Calculations on CaMgTi2O6 (C2/c) with DFT-HSE06 yield a calculated min. direct gap of 5.47 eV and a calculated energy gap including spin-orbit interaction of 5.41 eV.
Calculations on Sr2Mn2P2NH (Cmcm) with DFT-HSE06 yield a calculated min. direct gap of 1.77 eV.
With DFT-r2SCAN, we obtain for CdCl2 (R-3m, no. 166) a calculated min. direct gap of 4.32 eV. When CdCl2 (R-3m) is measured, the band gap is 6.4 eV (single crystal, near-normal-incidence reflectance).
With r2SCAN+rVV10, we obtain for CaReBr6 (R-3, no. 148) a calculated min. direct gap of 1.61 eV and a calculated energy gap including spin-orbit interaction of 1.35 eV.
Calculations on KTl2PO4 (Pmn21) with r2SCAN+rVV10 yield a calculated min. direct gap of 1.79 eV and a calculated energy gap including spin-orbit interaction of 1.51 eV.
Calculations on TlMnCr2O8 (C2/m, no. 12) with DFT-HSE06 yield a calculated min. direct gap of 2.78 eV and a calculated energy gap including spin-orbit interaction of 2.63 eV.
Calculations on Mn2Cr(BO3)3 (C2/c, no. 15) with DFT-HSE06 yield a calculated min. direct gap of 3.00 eV, a density of 4.22 g/cc and an energy above the convex hull of competing phases of 5 meV per atom.
With DFT-HSE06, we obtain for Rb3CdB5O10 (P21/c, no. 14) a calculated min. direct gap of 5.55 eV and a calculated energy gap including spin-orbit interaction of 5.49 eV.